First-principles data

PET-OMAD-S (machine-learned potential) run on rhombohedral MgSiSe₃ in R-3, #148 finished: min. optical phonon freq. at Γ (imag. as negative) = 100.3 cm⁻¹, direction-averaged CLTE at 300 K = 12.78 ppm/°C, overall Grueneisen parameter (T = 300 K) = 1.402, constant-pressure heat capacity at 300 K = 116.95 J/(mol K), S(298.15 K) = 155.70 J/(mol K)
PET-OMAD-S (machine-learned potential) run on Heusler ScAu₂Al finished: min. optical phonon freq. at Γ (imag. as negative) = 67.68 cm⁻¹, direction-averaged CLTE at 300 K = 17.22 ppm/°C, overall Grueneisen parameter (T = 300 K) = 2.661, constant-pressure heat capacity at 300 K = 99.16 J/(mol K), S(298.15 K) = 174.48 J/(mol K)
r2SCAN+rVV10, harmonic run on monoclinic Tl₂HgO₂ in C2/m, #12 finished: band-edge frequency ratio f_upper/f_lower of the first phononic bandgap calculated with r2SCAN (1 if no gap exists) = 1.53, zero-point energy (r2SCAN) = 34.8 meV/atom, harmonic vibrational entropy at 298 K from r2SCAN = 204.5 J/(mol K)
DFT-PBEsol run on cubic CoRu₃Al₄ in Im-3m, #229 finished: direction-averaged CLTE at 300 K = 8.123 ppm/°C, overall Grueneisen parameter (T = 300 K) = 1.772, constant-pressure heat capacity at 300 K = 182.16 J/(mol K), S(298.15 K) = 195.52 J/(mol K)
a learned potential, quasi-harmonic to first order, at constant pressure, on a structure that the potential relaxed and DFT didn't run on orthorhombic Li₄TiO₄ in Cmcm, #63 finished: heat capacity at constant pressure at 300 K by a learned potential = 163.8 J/(mol K)
r2SCAN, quasi-harmonic to first order, at constant pressure run on tetragonal Th₂TiGeO₈ in I-4m2, #119 finished: heat capacity at constant pressure at 300 K (r2SCAN) = 232 J/(mol K)
PBEsol, harmonic run on hexagonal ThAl₂ in P6/mmm, #191 finished: PBEsol first phonon gap edge ratio (upper/lower, 1 if gapless) = 1.3, PBEsol zero-point energy = 37.5 meV/atom, PBEsol vibrational entropy S_vib at 298 K = 93.3 J/(mol K)
PBEsol+DMFT at 600 K with a fixed double counting run on TlNi2S2 in I4/mmm, double counting: fixed, kelvin: 600 finished: share of the density of states projected onto magnetic ions at the poorer gap edge in dynamical mean-field theory (0 if there is no gap or a wide band sets it) = 0.0 %, electronic heat capacity coefficient by DMFT = 16.0 mJ/(mol K²) [measured: TlNi2S2 (I4/mmm): Sommerfeld coefficient = 30.55 mJ/(mol K²) (below 6 K, from the heat capacity, on a single crystal)]